formula; symmetry; system; theory; remark; net spin moment [μ_B/atom]; measured
BiSbTe2S; R3m; -; HSE06+D3; -; 0.0; -
4H hexagonal perovskite BaRhO3; -; -; r2SCAN meta-GGA; -; 0.2; -
BaPdGe2; Pmmn; -; r2SCAN+rVV10; -; 0.0; -
rock-salt EuS; -; -; r2SCAN meta-GGA; -; 3.5; saturation moment per atom 3.5 μB (powder, SQUID magnetometry)
LaYGe2; Amm2; -; r2SCAN meta-GGA; -; 0.1; -
YMgCo; P-62m; -; r2SCAN meta-GGA; -; 0.0; -
Ni3GaGeSi4; P3m1; -; revTPSS; -; 0.0; -
Cs2LiGdI6; Fm-3m; -; r2SCAN+rVV10; -; 0.7; -
MnTiNbAu; P4mm; -; r2SCAN+SOC; -; 0.7; -
MnF6; R-3; -; DFT-LDA; -; 0.1; -
Cs2AgPbF6; Fm-3m; -; r2SCAN meta-GGA; -; 0.0; -
HfTa3Ga2; Fmm2; -; r2SCAN meta-GGA; -; 0.0; -
AcPtAl; P2_13; -; r2SCAN meta-GGA; -; 0.0; -
VCo3; P6_3/mmc; -; revPBE; -; 0.0; -
Cr2TiO4; I4_1/amd; -; r2SCAN+U; -; 0.0; -
Fe2Pt2PdNi2; C2/m; (001)-oriented surface, thickness t = 11.7 Å; r2SCAN meta-GGA; -; 1.3; -
FeAl2O4 spinel; -; -; LAK; in its own antiferromagnetic order; 0.0; -
Ti10C9Sb2; P-3m1; -; r2SCAN meta-GGA; -; 0.0; -
ScInTe2; R-3m; -; r2SCAN meta-GGA; -; 0.0; -
La5Fe2Cu; I4/mcm; -; r2SCAN meta-GGA; -; 0.0; -
NaMoGa2F6; Fm-3m; -; MS1; -; 0.3; -
YBiGaSbO7; Ima2; -; r2SCAN meta-GGA; -; 0.0; -
BaLaNiSbO6; Cm; -; DFT (PBEsol); -; 0.2; -
GdAg2; I4/mmm; -; vdW-DF2; in its own antiferromagnetic order; 0.0; -
Fe2Pd8Pt; C2/m; -; r2SCAN meta-GGA; -; 0.9; -
CsCeIn2Br6; R3; -; r2SCAN+U; -; 0.1; -
Zr4AuSnC2; P-6m2; -; r2SCAN meta-GGA; -; 0.1; -
RbRu2S2; I4/mmm; -; r2SCAN meta-GGA; -; 0.0; -
fergusonite GdNbO4; -; +1% biaxial strain parallel to (001); r2SCAN meta-GGA; -; 1.2; -
Ti4BCl6; P-42_1m; -; r2SCAN+U; -; 0.0; -
Cu4Fe2SiGeS8; Pm; -; HISS; -; 0.5; -
UNi2P2; I4/mmm; uniaxially strained by +1.5% along [110]; PBEsol+SOC; -; 0.3; -